Calculated properties

| crystal | space group | system | theory | remark | result | experiment |
|---|---|---|---|---|---|---|
| EuCl₅ | #65 | - | r2SCAN+rVV10 | - | largest site-resolved magnetic moment 6.28 μB; magnetization 0.42 T; Fermi-level spin polarization magnitude 92 %; lowest energy among non-FM spin configurations, referenced to FM 7 meV per magnetic atom | - |
| fluorite-type ScH2 | Fm-3m | - | GGA-PBEsol | - | αK_T (PBEsol, 300 K) 2.03 MPa/K; magnitude of the average linear CTE at 300 K from PBEsol 7.3 ×10⁻⁶ K⁻¹ | - |
| TaWCr₂P₄ | #38 | at 9 GPa | rSCAN | - | cell volume per atom 13.1 Å³ per atom | - |
| AlB2-type titanium diboride | - | - | DFT-LDA | - | near-Fermi-level density of states (DOS, window half-width ≈ 0.2 eV) 0.123 states/eV per atom | - |
| HfSiC₂ | #160 | +1.2% biaxial strain in the (0001) plane | GGA-PBE | doubtful | direction-averaged hole mass mh (harmonic mean) 1.411 m_0 | - |
| WMoC | #109 | - | optB88-vdW | - | calculated energy band gap 0.00 eV | - |
| Cu₂Ge | #129 | on the lattice of Cu2Sb | GGA-PBEsol | - | mean distance to the closest neighbouring atom 2.588 Å; ⟨d⟩ from the Ge site to its 9 NNs 2.708 Å | - |
| Mg5Zn2O7 | C2/m | +4.5% uniaxial strain along [010] | r²SCAN | - | calculated lowest direct bandgap 4.286 eV | - |
| CaPdCl6 | R-3 | - | GGA-PBE | doubtful | low-frequency dielectric constant 8.7 | - |
| K₃Sb₂ | #127 | - | r²SCAN | - | largest site-resolved magnetic moment 0.07 μB; magnetization 0.02 T; Fermi-level spin polarization magnitude 52 %; lowest energy among non-FM spin configurations, referenced to FM 5 meV per magnetic atom | - |
| α-dilithium oxide | - | +1.2% biaxial strain in the (111) plane | rigid-ion Morse (force field) | - | cell volume per atom 8.4 Å³ per atom | unstrained Li2O (Fm-3m): volume = 8.18 Å³/atom (diffraction) |
| ordered PbBr₀.₅Cl₁.₅ | #31 | - | r2SCAN+rVV10 | - | calculated lowest direct bandgap 4.17 eV | - |
| δ-Ni₅Ga₃ | - | - | a learned potential, quasi-harmonic to first order, on a structure that the potential relaxed and DFT didn't | - | αL (directional avg., 300 K, ML potential) 13.4 ×10⁻⁶ K⁻¹; average Grüneisen parameter at 300 K from a machine-learning potential 2.03; MLIP-predicted isochoric thermal pressure coefficient at 300 K 6.72 MPa/K; a-axis CTE at 300 K (MLIP) 21.0 ×10⁻⁶ K⁻¹; linear thermal expansion coefficient along the b axis at 300 K from a machine-learned potential -0.8 ×10⁻⁶ K⁻¹; αc (300 K, MLIP) 20.0 ×10⁻⁶ K⁻¹ | - |
| Pt₅InSi | #123 | - | r²SCAN | - | λ⟨ω²⟩ 66 meV²; logarithmic average phonon frequency ω_log in r2SCAN 10.8 meV | - |
| magnesium indium selenide | #111 | - | r²SCAN | - | low-frequency dielectric constant 9.2 | - |
| Ca₇Mg₅Te₄O₂₄ | #81 | - | HSE | - | calculated energy band gap 5.07 eV | - |
| Hf2TiSi3 | P-3m1 | - | vdW-DF-cx | - | formation enthalpy -0.55 eV per atom | - |
| PtInGa | #216 | - | r²SCAN | - | total magnetic moment per atom 0.00 μB/atom | - |
| Ni5Zn2Ge | Pmm2 | - | r²SCAN | - | total magnetic moment per atom 0.00 μB/atom | - |
| AcCuSi3 | I4mm | - | GGA-PBEsol | - | total magnetic moment per atom 0.00 μB/atom | - |
| CdI2-type palladium ditelluride | - | -4.5% uniaxial strain along [11-20], other dimensions held | WC | - | near-Fermi-level density of states (DOS, window half-width ≈ 0.2 eV) 0.474 states/eV per atom; Fermi-surface average of vF 7.286 10⁵ m/s; energy difference ΔE with respect to the unstrained lattice 18.41 meV/atom; tension-positive uniaxial stress -5.736 GPa | - |
| PdBe₄Zn | #51 | - | a learned potential, on a structure that the potential relaxed and DFT didn't | - | MLIP-relaxed volume (no DFT relaxation) 9.77 Å³ per atom; formation energy from a machine-learning potential on its own relaxed structure without DFT relaxation -0.279 eV per atom; MLIP energy above competing phases (MLIP-relaxed structure, no DFT relaxation) 43 meV/atom | - |
| In₂AlN₃ | #156 | - | GGA-PBEsol | doubtful: the gap is so narrow that the bands may be inverted | direction-averaged hole mass mh (harmonic mean) 0.140 m_0 | - |
| ordered Ge₀.₅Si₀.₅C | #115 | +2% biaxial strain in the (100) plane | GGA-PBEsol | - | calculated lowest direct bandgap 1.614 eV | - |